Computed values

Ba₂AcN₂ in P-3m1 by DFT (PBEsol) -> electron-phonon resistivity at 300 K 105.8 μΩ cm
NaAs3 in R-3m by r2SCAN meta-GGA (remark: doubtful: it includes the strain energy of another functional's geometry) -> formation energy per atom 0.27 eV per atom
B11 TiAg, (001) in-plane biaxial strain of +1.5% by DFT (PBEsol) -> 300 K lattice-scattering resistivity in the basal plane 8.259 μΩ cm, 300 K lattice-scattering resistivity along c 14.68 μΩ cm, λ 0.135, electron MFP at 300 K 21.12 nm
Na₃Cr₄Co₅O₁₆ in P1 by r2SCAN meta-GGA -> net spin moment 0.50 Bohr magnetons per atom
ilmenite-type TlSbO₃ in R-3 by r²SCAN+rVV10 -> ρ 7.21 g/cm³, formation energy ΔEcp relative to the most competing phases -82 meV atom⁻¹, cohesive energy 4.17 eV per atom
GdZrTc4 in P-3m1 by r2SCAN meta-GGA -> ρ 9.99 g/cm³, formation energy ΔEcp relative to the most competing phases 11 meV atom⁻¹, cohesive energy 6.00 eV per atom, DOS(EF) 1.06 per eV per atom
Pt2Si in I4/mmm by PET-MAD-S 1.6 (machine-learned potential) (remark: doubtful) -> average volume per atom 15.4 Å^3/atom [experimental value: volume = 15.49 Å³/atom (diffraction)]
CeRu3Ga2 in P6/mmm by r2SCAN meta-GGA -> max. atomic moment 0.87 Bohr magnetons, volume magnetization μ0M 0.17 T, magnitude of the spin polarization at the Fermi level 50 %
TiSb2S5 in P2 by vdW-DF-cx -> formation energy per atom -0.50 eV per atom
LiNd in Pm-3m by r2SCAN meta-GGA (remark: 4f moments left out) -> max. atomic moment 0.22 Bohr magnetons, volume magnetization μ0M 0.11 T, magnitude of the spin polarization at the Fermi level 5 %, min(E_non-FM) − EFM 11.9 meV per magnetic atom
10 µm of 2H-BP, doped to 3.5e15 cm⁻³ by VASP (mBJ) -> reverse breakdown voltage VBR 667 V, field strength for an electron impact ionisation rate of 10⁴ per cm 1.18 MV/cm, electron drift velocity under breakdown conditions 0.990 10⁷ cm/s
NbMoN in P4/nmm by phonons alone in PBEsol, at 300 K -> electron mean free path at 300 K 13.3 nm
CsBaBi in P6₃/mmc by PBEsol, at 300 K with vibrations -> finite-temperature volume V at 300 K (DFT-PBEsol, vibrations included) 43.11 Å^3/atom
PrCdCo₂O₆ in R32 by PBEsol, harmonic -> lowest non-acoustic phonon frequency at Γ using the PBEsol functional (negative values denote imaginary modes) 39 cm^-1, highest Γ-point phonon frequency without LO-TO splitting (PBEsol) 599 cm^-1, PBEsol-calculated frequency of the lowest-lying cell-doubling phonon (negative for an unstable mode) -27 cm^-1, upper edge of the PBEsol phonon spectrum 599 cm^-1
NaRu₂As₂ in I4/mmm by r2SCAN meta-GGA -> ρ 6.95 g/cm³, formation energy ΔEcp relative to the most competing phases 11 meV atom⁻¹, cohesive energy 4.31 eV per atom, DOS(EF) 0.46 per eV per atom
cadmium(II) oxide in Fm-3m by r2SCAN meta-GGA (remark: without LO-TO splitting) -> top zone-centre optical mode 264 cm^-1 [experimental value: highest zone-centre phonon = 262 cm⁻¹ (rocksalt, infrared measurements)]
Ca₃Pt₄In₄ in I-43m by r2SCAN meta-GGA -> formation energy per atom -0.72 eV per atom
ordered CdTe₀.₇₅S₀.₂₅ in Cm by DFT (PBEsol) -> directional harmonic mean hole mass ⟨1/mh*⟩⁻¹ 0.147 mₑ, modulus of rigidity (Hill average) 14.06 GPa, Hill-averaged Young's modulus 38.18 GPa, highest Γ-point phonon frequency of the simulation cell 247.0 cm^-1, energy of mixing ΔE_mix (reference states: CdS and CdTe, both in space group P63mc) 29.85 meV atom⁻¹, Poisson's ratio (Hill) 0.357
ordered In₀.₅Ga₀.₅N in R3m, -0.5% [0001] uniaxial strain by GFN1-xTB (tight binding) -> strain energy per atom 0.165 meV atom⁻¹, σ (uniaxial, tension positive) -0.691 GPa
LiRhSiO4 in P4122 by r2SCAN meta-GGA -> ρ 5.15 g/cm³, formation energy ΔEcp relative to the most competing phases 68 meV atom⁻¹, cohesive energy 5.37 eV per atom
Heusler ScNi2Sn in Fm-3m by r2SCAN meta-GGA -> N(E) within ~0.2 eV of EF 0.582 states/eV per atom, average Fermi velocity 3.944 10⁵ m/s
K2AuNbO4 in Amm2 by DD-r²SCANH with spin-orbit coupling -> theoretical electronic band gap 3.37 eV
TiNbSn in Pnma by r2SCAN meta-GGA -> ρ 7.70 g/cm³, formation energy ΔEcp relative to the most competing phases 13 meV atom⁻¹, cohesive energy 5.08 eV per atom, DOS(EF) 0.45 per eV per atom
CsBa₂Th₂NbO₉ in P-3m1 by HSE06 hybrid DFT -> theoretical Eg^dir 4.48 eV, ρ 7.18 g/cm³, formation energy ΔEcp relative to the most competing phases 105 meV atom⁻¹
dhcp Co in P63/mmc, (0001) surface, 4.0 Å film by AM05 (remark: doubtful: it includes the strain energy of another functional's geometry) -> E_surf 2.81 J m⁻² [experimental value: Co (Fm-3m): mean surface energy = 2.282 J/m² (high temperature, near melting point)]
CaSm₂BeO₅ in P2₁2₁2₁ by HSE06 hybrid DFT (remark: 4f levels left out) -> theoretical Eg^dir 5.67 eV
Zr₂CP in P-3m1 by PET-OMat-S (machine-learned potential) -> modulus of rigidity (Hill average) 83.41 GPa, Hill-averaged Young's modulus 213.4 GPa, elastic stiffness coefficient c11 276.9 GPa, elastic stiffness coefficient c12 90.70 GPa, elastic stiffness coefficient c13 120.3 GPa, elastic stiffness coefficient c33 232.6 GPa
fluorite calcium fluoride, uniaxially strained by +1.5% along [001], zero transverse strain by PBEsol+D3(BJ) -> strain energy per atom 1.479 meV atom⁻¹, σ (uniaxial, tension positive) 2.510 GPa
FeF4 in C2/c by r²SCAN+U -> volume magnetization μ0M 0.00 T, min(E_non-FM) − EFM -18.2 meV per magnetic atom
2H-YCuO₂ by r²SCAN+rVV10 -> average volume per atom 15.2 Å^3/atom
KNa5Bi2 in R3m by r²SCAN+rVV10 -> net spin moment 0.00 Bohr magnetons per atom
zinc-blende AlAs in F-43m by r2SCAN meta-GGA -> average volume per atom 22.9 Å^3/atom [experimental value: volume = 22.67 Å³/atom (diffraction)]